formula	unit cell volume (experimental) [Å³]
TiAl3 (I4/mmm, Z = 2)	127.3
LuSiIr (Pnma, 12 atoms per cell, diffraction)	203.6
Ti7O13 (P-1, Z = 2, diffraction)	420.7
Al2Ru (orthorhombic TiSi2 type, Fddd, 24 atoms per cell, ceramic, powder XRD)	332